DFT (r2SCAN) gives rhombohedral Sb a volume of 31.6 Å³/atom. In the lab, it shows a volume of 30.20 Å³/atom (diffraction).